Bi4GeTe7 (P-3m1), geometry from r2SCAN plus rVV10 nonlocal correlation by G0W0 and the Wannier-Mott model, for the lowest exciton, which may be dark or indirect (remark: with the binding by the Wannier–Mott model) → computed optical gap 0.99 eV; vs measured: band gap = 0.22 eV (0 K, intrinsic conductivity against temperature)
Bi2CdS4 (bismuth cadmium sulfide) (C2/m), geometry from r2SCAN plus rVV10 nonlocal correlation by G0W0 and the Wannier-Mott model, for the lowest exciton, which may be dark or indirect (remark: estimated for the indirect exciton, with the direct one at 2.15 eV, and with the binding by the Wannier–Mott model) → computed optical gap 1.99 eV
BaAg2SnS4 (I222), on the r2SCAN structure by r2SCAN with independent particles and HSE06's gap, where absorption reaches 1 per μm (remark: by direct transitions alone, 1.41 eV above the indirect gap) → computed optical gap 2.79 eV; vs measured: band gap = 1.88 eV (orthorhombic, single crystal)